[r²SCAN] Pd7SnBi2P2 (No. 139): plasma frequency = 4.35 eV, rms Fermi velocity = 6.55 ×10⁵ m/s, resistivity times mean free path = 18.4 ×10⁻¹⁶ Ω m², lowest plasma frequency = 1.93 eV, highest plasma frequency = 5.15 eV, resistivity times mean free path along best axis = 13.5 ×10⁻¹⁶ Ω m²
[optB88-vdW] Hf2TaZrS8 (P3m1): density of states within about 0.4 eV of the Fermi level = 0.252 states/eV per atom
[r2SCAN with HSE06 band edges] Mg3MoN4 (No. 31), iron incorporated on the magnesium sublattice (FeMg), 4b site (0.25, 0.33, 0.5): transition level above valence band (+2/+1) = 0.34 eV, transition level below conduction band (+2/+1) = 3.91 eV, transition level above valence band (+1/0) = 2.49 eV, transition level below conduction band (+1/0) = 1.77 eV, transition level above valence band (0/-1) = 3.75 eV, transition level below conduction band (0/-1) = 0.51 eV
[r2SCAN+D3(BJ)-ATM] thiourea (CH4N2S) phase VI (No. 62), pressure: 4 GPa: hole mass (harmonic mean over directions) = 1.552 m_e
[r2SCAN+rVV10 with HSE06 band edges] GaSb (100) on an AlInAs2 (001) [zincblende (100)] substrate, lattice match 4 (remark: not checked against measurements): valence offset (film less substrate) = 0.85 eV, conduction offset (film less substrate) = 0.06 eV
[r2SCAN+rVV10] amorphous Ga30In10Te60 (remark: a learned potential made the glass): harmonic heat capacity (100 K) = 0.178 J/(g K), harmonic heat capacity (150 K) = 0.203 J/(g K), harmonic heat capacity (200 K) = 0.213 J/(g K), harmonic heat capacity (250 K) = 0.219 J/(g K), harmonic heat capacity (300 K) = 0.222 J/(g K), harmonic heat capacity (400 K) = 0.225 J/(g K)
[r²SCAN] Ta4Cr3Fe (No. 47): interband ε2 (0.5 eV) = 51, interband ε2 (0.75 eV) = 41, interband ε2 (1 eV) = 31, interband ε2 (1.25 eV) = 23, interband ε2 (1.5 eV) = 22, interband ε2 (2 eV) = 26
[r2SCAN+rVV10] RbTlCeCl6 (P-31c): mean Bader basin volume (Rb) = 29.3 Å³, mean Bader basin volume (Tl) = 33.0 Å³, mean Bader basin volume (Ce) = 17.6 Å³, mean Bader basin volume (Cl) = 35.1 Å³
[r²SCAN] Mg3Ru2IrSn3 (P-62m): colour CIELAB (L*) = 73, colour CIELAB (a*) = 3, colour CIELAB (b*) = 10, colour CIELAB (C*) = 11
[r²SCAN] Y2Zn12Ga5 (No. 166): volume = 16 Å³ per atom
[r²SCAN] Dy3Cu3Sb4 (No. 220): distance to the next valence band = 0.00 eV
[r²SCAN] BaNiSn3 (No. 107): electron phonon coupling lambda = 0.33, three lowest branches share of lambda = 25 %, superconducting temperature = 0.00 K, superconducting temperature anisotropic = 0.00 K, Sommerfeld coefficient with phonon enhancement = 6.2 mJ/(K² mol of formula units), states of both spins at Fermi level = 0.40 per eV per atom
[HSE06] Al2PSb (No. 122): volume = 24 Å³ per atom
[r²SCAN] Ga4SnS7 (No. 31): volume = 24 Å³ per atom [observed: Ga4SnS7 (Pc): volume = 22.91 Å³/atom (293 K, diffraction)]
[r2SCAN + spin-orbit coupling] CaSnO3 (R-3), holes: Seebeck coefficient at 300 K (doping 1e+18 per cm³) = 826 μV/K, Seebeck coefficient at 300 K (doping 1e+19 per cm³) = 628 μV/K, Seebeck coefficient at 300 K (doping 1e+20 per cm³) = 429 μV/K, Seebeck coefficient at 300 K (doping 1e+21 per cm³) = 233 μV/K
[r²SCAN] CuMg2V2O8 (P21/c), at 600 K: frequency below which heat is carried in 100 nm grains (50%) = 82 cm-1, frequency below which heat is carried in 100 nm grains (90%) = 286 cm-1